First-principles data

antifluorite K₂Se | PET-OMAD-S (machine-learned potential) | Poisson's ratio from the Hill-averaged bulk and shear moduli: 0.292 | longitudinal sound velocity vl (polycrystalline): 3.337 km s⁻¹ | polycrystalline transverse sound velocity: 1.807 km s⁻¹ | Debye temperature derived from elastic moduli: 180.6 K
ordered CdSe₀.₅S₀.₅ (space group Cm) | PET-OMAD-S (machine-learned potential) | atomic volume: 26.4 Å^3/atom
HfTaZn4 (space group P-6m2) | r2SCAN | enthalpy of formation: -0.20 eV per atom
Zn₂(AsO₃)(OH) (space group P1) | r2SCAN | enthalpy of formation: -1.39 eV per atom
InPd (space group P-6m2) | PBEsol | DOS within ~0.2 eV of EF: 0.439 states/eV per atom | Fermi-surface average of vF: 7.537 10⁵ m/s | intraband plasma frequency ωp (isotropic average): 6.952 eV | basal-plane Drude plasma energy ħω_p: 6.230 eV | Drude plasma energy ħω_p along the c axis: 8.208 eV | ⟨ρλ⟩ (orientational average): 9.438 10⁻¹⁶ Ω m²
ThSnTe₄ (space group Cmc2₁) | rev-vdW-DF2 | atomic volume: 35.2 Å^3/atom
NaHfTaWO8 (space group I-4) | HSE06 | calculated Eg: 4.92 eV
cubic CsSnCl3 (space group Pm-3m) | G0W0@HSE06 | lowest direct QP gap from one-shot GW starting from HSE06: 2.04 eV | minimum direct gap minus fundamental gap (G0W0 on HSE06): 0.00 eV; vs expt.: band gap = 2.83 eV (cubic perovskite, powder, 300 K, UV-visible diffuse reflectance)
ErOF (space group P4/nmm) | HSE06 (remark: 4f levels left out) | calculated smallest direct gap: 4.53 eV
orthorhombic tridymite (SiO₂) (space group C222₁), (110) face, 13.2 Å slab | PBE+D3(BJ) | calculated minimum vertical band gap: 1.532 eV; vs expt.: bulk SiO2 (P42/mnm): optical gap = 8.75 eV (single crystal, 290 K, optical absorption threshold)
V₂O₃F (space group Amm2) | r2SCANh | magnetic moment: 0.50 μB per atom
Ra2Au3Ge5 (space group Ibam) | r2SCAN | ρ: 9.86 g cm⁻³ | decomposition energy (negative if stable): 44 meV/atom | atomisation energy per atom: 3.68 eV per atom | electronic DOS g(EF): 0.32 per eV per atom